| compound | space group | case | theory | remark | result | experimental value |
|---|---|---|---|---|---|---|
| 4H-ZnS | - | - | DFT (r2SCAN) | signs depend on the cell's orientation | piezoelectric stress constant (e$_{15}$) -0.09 C m⁻²; piezoelectric stress constant (e$_{31}$) -0.11 C m⁻²; piezoelectric stress constant (e$_{33}$) 0.16 C m⁻² | - |
| Sc$_{3}$PdAg$_{2}$ | P4/mmm | neutral scandium vacancy ($\mathrm{V_{Sc}}$) (14-fold site), 24-atom cell | optB88-vdW | - | average DOS within approximately ±0.4 eV of the Fermi level 0.963 states/eV per atom | - |
| Sr2AlNbO6 | Fm-3m | - | DFT (r2SCAN) | - | a-axis length 7.789 angstrom; D$_{calc}$ 5.497 g/cm^3; mean nearest-neighbour distance 2.087 angstrom; distance from oxygen to the closest atom in its first coordination shell 1.912 angstrom; longest O bond length in the first coordination shell 1.983 angstrom | a = 7.779 Å (295 K, X-ray powder diffraction) |
| film of Zr$_{5}$Al$_{3}$C (10$\bar{1}$0) on MoSe$_{2}$ (0001) | - | - | r2SCAN+rVV10 with HSE06 band edges | this method failed a lab check: a barrier's change between two metals on one substrate | n-type barrier height 0.524 eV; p-type barrier height 0.878 eV | - |
| GaN (10$\bar{1}$0) covered by ZrB$_{12}$ | - | - | r2SCAN with HSE06 band edges | this method failed its lab check | n-type barrier height 0.55 eV; p-type barrier height 2.61 eV | - |
| Ca$_{5}$PuTe$_{6}$ | C2/m | - | hybrid DFT (HSE06) | - | calculated E$_{g}$ 0.24 eV | - |
| LaRhPtSn2 | P4/nmm | - | DFT (r2SCAN) | - | enthalpy of formation -0.92 eV per atom | - |
| I-42d CuInSe2(110) on Fm-3m K2S(110), fit 2 | - | - | r2SCAN+rVV10 with HSE06 band edges | - | VBM of CuInSe$_{2}$ relative to K$_{2}$S 1.05 eV; CBM of CuInSe$_{2}$ relative to K$_{2}$S -1.57 eV | - |